Calculated properties

tetragonal Ni₂Pt₂Co₃Mn (P-4m2); DFT-r2SCAN; bulk modulus K 207 GPa
amorphous Si69Zn31 oxide; r²SCAN+rVV10 (remark: a learned potential made the glass); amorphous limit of thermal conductivity (Cahill–Pohl) at 300 K 0.92 W/(m·K); Cahill-Pohl lower limit to the thermal conductivity at high T 1.0 W/(m·K); longitudinal acoustic (LA) sound velocity vLA 4.97 km/s; transverse sound velocity vt 2.89 km/s
monoclinic C₂H₄N₂Te₂ (P2₁/c); HSE06+D3(BJ) (remark: doubtful); direction-averaged hole mass mh (harmonic mean) 1.061 m_e
orthorhombic WNbB₃ (Cmcm); DFT-r2SCAN; bulk modulus K 323 GPa
anorpiment (As₂S₃) (P-1), substitutional Se impurity at the As site (Se_As), 2i position, fractional coordinates 0.06, 0.14, 0.33; r²SCAN+rVV10 with HSE06 band edges; (+1/0) defect level above the top of the valence band 1.04 eV; (+1/0) defect level below the bottom of the conduction band 1.60 eV; (0/−1) defect level above the top of the valence band 1.24 eV; (0/−1) defect level below the bottom of the conduction band 1.40 eV
Ca3Ag3Zn2 (Cmcm); DFT-r2SCAN; average vacancy-set energy 1.02 eV
monoclinic NbYO₄, substitutional Zr impurity at the Y site (Zr_Y), growth conditions most conducive to defect formation; r²SCAN with HSE06 band edges (remark: further charges may be stable); formation energy (charge +1, Fermi level at VBM) -3.67 eV; formation energy (charge 0, Fermi level at VBM) 0.57 eV
monoclinic CaTa₂O₂₁P₆ (C2/m); DFT-r2SCAN; energy separation between the two highest valence bands 0.00 eV
rhombohedral Ni₂GeTe₅ (R-3m); r²SCAN+rVV10; magnetic moment 0.00 Bohr magnetons per atom
tetragonal Ir₅Rh (P4/mmm); DFT-r2SCAN (remark: metallic, and in good metals electrons carry most of the heat); Wiedemann–Franz estimate of κe at T = 300 K 130 W/(m·K); bulk/shear modulus ratio 1.60; vl 5.65 km/s; vt 3.30 km/s; average speed of sound 3.66 km/s; characteristic Debye temperature Θ 451 K; minimal lattice thermal conductivity (k_min) 1.2 W/(m·K)
olivine Mg₂SiO₄; r²SCAN+rVV10; atomic volume 10.2 Å3/atom; vs measured: volume = 10.37 Å³/atom (diffraction)
tetragonal ZnMo₄Ti₅ (P4/mmm); DFT-r2SCAN; free-carrier plasma energy without interband screening 5.35 eV; lowest of the three principal unscreened plasma energies 3.55 eV; energy of the lowest-lying plasmon 11.34 eV; plasmonic quality factor −ε1/ε2 at 633 nm 0.02; solar absorptance of an opaque sample 35 %; visible light transmittance of a 10 nm film 23 %
Na4PbO4 (Cmcm), (111) surface; DFT-r2SCAN; surface energy σ 0.59 J m-2
triclinic C₅H₆AgClN₄O₆ (P-1); r²SCAN+rVV10; atomic volume 10.4 Å3/atom; vs measured: volume = 11.02 Å³/atom (295 K, diffraction)
orthorhombic ScZrLa₂Ge₂ (Immm), at a pressure of 2 GPa; DFT-r2SCAN; lowest optical phonon frequency at Γ (imaginary shown as negative) 71.81 cm-1
Ag2ClF (Cmce); DFT-r2SCAN; ⟨V_Bader⟩(Ag) 20.4 Å3; ⟨V_Bader⟩(Cl) 24.5 Å3; ⟨V_Bader⟩(F) 14.2 Å3
monoclinic SnCrKS₄ (Pm); DFT-r2SCAN; theoretical minimum direct band gap 1.76 eV; theoretical SOC-corrected band gap 1.45 eV
NaEu(SeO4)2 (P-1); r²SCAN shifted to the HSE06 gap; long-wavelength limit of the optical refractive index n∞ 1.76; clamped-ion dielectric permittivity ε(∞) 3.09; index of refraction at 589 nm 1.81; birefringence in the long-wavelength limit 0.061; birefringence (λ = 589 nm) 0.074; νd 11
NdCrO3 (Pnma); r²SCAN+U; mean vibrational wavenumber of the Nd sublattice 138 cm-1; mean vibrational wavenumber of the Cr sublattice 328 cm-1; mean vibrational wavenumber of the O sublattice 433 cm-1
monoclinic AsTeO₅ (C2/c); DFT-r2SCAN; density of states at the Fermi energy 0.063 per eV per atom
K2ZrF6 (C2/c); DFT-r2SCAN; ⟨V_Bader⟩(K) 18.1 Å3; ⟨V_Bader⟩(Zr) 9.3 Å3; ⟨V_Bader⟩(F) 14.0 Å3
trigonal Np₂CaRb₃O₉ (P-3m1); DFT-r2SCAN; atomic volume 16.1 Å3/atom
tetragonal PbFrCl₃ (P4/mbm); r²SCAN+rVV10 shifted to the HSE06 gap; photon energy hν at the 1 per micron onset of direct absorption 2.99 eV; theoretical absorption onset energy minus bandgap 0.12 eV; photon energy hν at the 10 per micron onset of direct absorption 3.79 eV; direct optical absorption coefficient α at λ = 589 nm 0.00 per μm; theoretical maximum power conversion efficiency of a 0.5 μm thick solar cell from direct absorption 5.0 %
orthorhombic Sn₃Mg₄ (Immm); DFT-r2SCAN; D(EF) with spin-orbit interaction 0.35 per eV per atom
orthorhombic BaOHAt (Pnma); r²SCAN+rVV10; occupation n_6p per At atom 5.7; astatine 6p band centre (filled states only, valence band top at zero) -0.91 eV
rhombohedral Y₈GeAs₄S₃ (R-3m); DFT-r2SCAN; bulk modulus K 84 GPa
Ca2MgAg (P4/mmm); DFT-r2SCAN; worst-axis resistivity scaling figure of merit ρ0 × λ 11.8 ×10⁻¹⁶ Ω m²
trigonal BeLiKTe₂ (P3m1); LDA+U; second-order elastic constant C13 16.52 GPa; second-order elastic constant C33 57.96 GPa; second-order elastic constant C44 19.02 GPa; VRH Poisson's ratio 0.267; longitudinal sound speed in the polycrystalline material 3.668 km/s; speed of sound (shear waves, polycrystal) 2.069 km/s
tetragonal Pd₆SbTe₂ (I4mm); HSE12; density of states N(E) averaged over approximately EF ± 0.2 eV 0.293 states/eV per atom
rhombohedral TiZnLiF₇ (R3); DFT-r2SCAN; rigidity modulus 6 GPa; tensile modulus 15 GPa
monoclinic CuTlPSe₃ (P2₁/c); DFT-r2SCAN; CBM effective mass 0.58 m_e
MnGeO3 (Pnma); DFT-r2SCAN; atomic volume 9.6 Å3/atom; vs measured: MnGeO3 (Pbca): volume = 12.20 Å³/atom (diffraction)